Calculated properties

[HSE06 hybrid DFT] orthorhombic UO4H2 [Cmce]: computed bandgap energy = 3.91 eV
[r2SCAN meta-GGA] rhombohedral Na6SbF12 [R-3]: computed bandgap energy = 0.00 eV
[DFT-LDA] cubic MoTaNb2 [Fm-3m]: computed bandgap energy = 0.00 eV
[HSE06 hybrid DFT] monoclinic Al2Ga3InN6 (100) [C2], 4.8 Å thin film: computed bandgap energy = 2.36 eV
[GW (G0W0 from r2SCAN)] trigonal ordered Cd0.5Zn0.5Te [P3m1]: computed bandgap energy = 1.93 eV
[HSE06 hybrid DFT] CoFeF4 [P21/c]: computed bandgap energy = 3.69 eV
[HSE06 hybrid DFT] tetragonal Sr2Pd4As3Bi [P-4m2]: computed bandgap energy = 0.00 eV
[HSE06 hybrid DFT] cubic Ti4CdCu3O12 [Im-3]: computed bandgap energy = 3.22 eV
[HSE06 hybrid DFT] trigonal Fe5Ge (11-20) [P-3m1], 6.0 Å thin film: computed bandgap energy = 0.00 eV
[HSE06 hybrid DFT] hexagonal GaInSe3 [P6_1]: computed bandgap energy = 2.33 eV
[HSE06 hybrid DFT] monazite-type BiPO4: computed bandgap energy = 5.33 eV [experiment: band gap = 3.92 eV (powder, diffuse reflectance)]
[HSE06 hybrid DFT] Ba6AmCl2F12 [P-6]: computed bandgap energy = 2.58 eV